Simulation summary

MACE-MPA-0 (a learned potential that was trained on PBE), at its own relaxed structure and not DFT's gives willemite (zinc orthosilicate) a volume of 13.0 Å³ per atom. Experimentally, Zn2SiO4 (R-3) has a volume of 12.42 Å³/atom (diffraction).
PET-OMat-S (machine-learned potential) gives ordered Mg0.5Zn0.5SnAs2 (I-4) a volume of 27.5 Å³ per atom.
r²SCAN gives strontium lutetium oxide (Fd-3m) a field gradient's asymmetry (O) of 0.00, a quadrupole coupling size (O) of 1.44 MHz and a highest NQR line (O) of 0.431 MHz.
PBEsol gives Ca8Pt (Fm-3m) (on the lattice of Ca8Co) (remark: doubtful) a density of states within about 0.2 eV of the Fermi level of 0.931 states/eV per atom.
a dielectric-dependent hybrid+SOC predicts that PbHfO3/Pb0.5Sr0.5ZrO3 on a (001) PbHfO3 substrate (remark: this method failed a lab check: barrier for electrons) has an electron barrier from the first layer into the second of 0.852 eV.
r2SCAN+rVV10 predicts that Ba2TiSe4 (P21/m) (temp. 300 K) has a lattice thermal conductivity (a) of 0.76 W/(m K), a lattice thermal conductivity (b) of 0.79 W/(m K) and a lattice thermal conductivity (c) of 0.96 W/(m K).
HSE06 predicts that Ti migration by the interstitial mechanism in Y2O3 (Ia-3) (bixbyite, charge +4) (remark: r2SCAN's barrier changed by -0.51 eV from the smaller supercell to the larger, so it may not be converged in the cell's size) has a migration barrier (in all three dimensions) of 1.84 eV.
r2SCAN+rVV10 shifted to the HSE06 gap predicts that Ca2SiSe4 (P21/m) has a refractive index at 589 nm (along b) of 2.51, a refractive index at 589 nm (nearly perpendicular to the bc plane) of 2.53 and a refractive index at 589 nm (at 6° from c) of 2.56.
r²SCAN predicts that MgIrCuZn (F-43m) has a unscreened plasma energy of free electrons of 6.69 eV, a lowest plasmon of 14.19 eV, a plasmonic quality −ε1/ε2 at 633 nm of 0.68, a sunlight absorbed by an opaque piece of 30 %, a daylight through a 10 nm film of 32 % and a mean interband ε2 from 800 to 2500 nm of 30.
r2SCAN+rVV10 gives a PtTeSe/MoSeS van der Waals heterostructure a binding energy of 16.27 meV/Å², a spacing of 3.344 Å and an interface dipole of -0.002 eV.
r2SCAN+rVV10 with HSE06 band edges predicts that B6As (10-11) on top of cubic CdS (110) has a valence offset (film less substrate) of 0.854 eV and a conduction offset (film less substrate) of 2.14 eV.
r2SCAN+U+rVV10 gives Mg3FeCl8 (C2/m) a hole mass (at 3° from a) of 19 m_e and a hole mass (along b) of 48 m_e.
HSE06 predicts that yttrium triiodide (R-3) has a calculated layer band gap of 3.92 eV.
r2SCAN+U predicts that Cu2NiO3 (Pmmn) (temp. 600 K) has a lattice thermal conductivity of 8.7 W/(m K), an isotopically pure lattice thermal conductivity of 8.8 W/(m K), a lattice thermal conductivity in 100 nm grains of 5.4 W/(m K), a lattice thermal diffusivity of 2.2 mm²/s, an isochoric heat capacity of 3.99 MJ/(m³ K) and a heat capacity weighted anharmonic linewidth percent of frequency of 3.9.
r2SCAN with HSE06 band edges predicts that Eu on Cd's site in Ag2CdO4 (I41/a) (remark: further charges may be stable) has a unpaired electrons (charge +1) of 6.
r²SCAN gives La2RuZn16 (R3m) a formation energy of -0.28 eV per atom.
r2SCAN+rVV10 gives BaAu2GeSe2S2 (C2) (temp. 300 K) a median speed (heat carriers along the best direction) of 1.1 km/s and a median lifetime (heat carriers along the best direction) of 9.6 ps.
r2SCAN+rVV10 predicts that Cs3Rb3Te2Se4 (P-62m) has a quadrupole coupling size (Rb) of 5.54 MHz, a highest NQR line (Rb) of 3.03 MHz, a field gradient Vzz (Te) of 86.0 ×10²¹ V/m², a field gradient's asymmetry (Te) of 0.00, a field gradient Vzz (Se) of 62.1 ×10²¹ V/m² and a field gradient's asymmetry (Se) of 0.00.
r2SCAN+rVV10 predicts that BaZnSe2 (Pnma) has an electrons per atom (filled shells, Ba 5p) of 6.0, a band centre from the valence band top (filled shells, Ba 5p) of -12.26 eV, an electrons per atom (filled shells, Zn 3d) of 10, a band centre from the valence band top (filled shells, Zn 3d) of -6.28 eV, an electrons per atom (filled shells, Se 4p) of 5.3 and a band centre from the valence band top (filled shells, Se 4p) of -1.65 eV.
optB88-vdW gives C3H6N10O3 (P1) (at 2 GPa) a calculated band gap of 1.15 eV.
HSE06 gives CuFeICl3 (P1) a calculated least direct gap of 2.09 eV and a calculated band gap with spin-orbit coupling of 1.94 eV.
SevenNet-0 (machine-learned potential) gives W6Al2GaC3 (Cm) a formation energy of -0.10 eV per atom.
PET-OMat-S (machine-learned potential) predicts that the (100) surface of Zr2Al3 (Fdd2) (7.2 Å film) has a surface energy of 1.70 J/m².
DD-RSH-CAM gives indium on the copper site (In(Cu)) in CuAu-type copper indium disulfide (remark: further charges may be stable) a transition level above valence band (+2/+1) of 1.64 eV, a transition level below conduction band (+2/+1) of 0.04 eV, a transition level above valence band (+1/0) of 1.67 eV and a transition level below conduction band (+1/0) of 0.01 eV.
r²SCAN gives Rh3Zn2Al (Cmmm) a density of 9.76 g/cm³, an energy above competing phases of -1 meV/atom, a cohesive energy of 4.54 eV/atom and a states at Fermi level of 0.33 per eV per atom.
r2SCAN with HSE06 band edges gives germanium replacing arsenic (Ge(As)) in B3 aluminium arsenide (under the most favorable growth conditions for the defect) a formation energy with Fermi level in mid gap of 0.61 eV.
HSE06+SOC gives Y4C7 (P21/c) a undoped Seebeck coefficient (best conducting, 300 K) of -341 μV/K, a undoped Seebeck coefficient (best conducting, 600 K) of -208 μV/K, a undoped Seebeck coefficient (best conducting, 900 K) of -171 μV/K, a undoped Seebeck coefficient (second, 300 K) of 187 μV/K, a undoped Seebeck coefficient (second, 600 K) of 130 μV/K and a undoped Seebeck coefficient (second, 900 K) of 93 μV/K.
AM05 predicts that RbF2 (I4/mmm) has a lowest optical phonon at the zone centre (negative if imaginary) of 82.44 cm⁻¹.
r²SCAN gives VCoSi (F-43m) a cohesive energy of 5.22 eV/atom and a density of 5.88 g/cm³.
r²SCAN predicts that SrLaY2Fe (P4/mmm) has a field gradient Vzz (Sr) of -0.26 ×10²¹ V/m², a field gradient's asymmetry (Sr) of 0.00, a quadrupole coupling size (Sr) of 1.93 MHz, a highest NQR line (Sr) of 0.321 MHz, a field gradient Vzz (La) of 0.94 ×10²¹ V/m² and a field gradient's asymmetry (La) of 0.00.
GW (G0W0 from r2SCAN) gives hexagonal diamond elemental silicon (P63/mmc) ((10-10)-plane biaxial strain: -1.5%) a calculated band gap of 0.76 eV. In experiments on unstrained Si (4-layer polytype, P63/mmc), the band gap is 1.2 eV (optical transmission).
optB88-vdW gives RhCo2Ru2Al5 (P4/mmm) a volume of 12.8 Å³ per atom.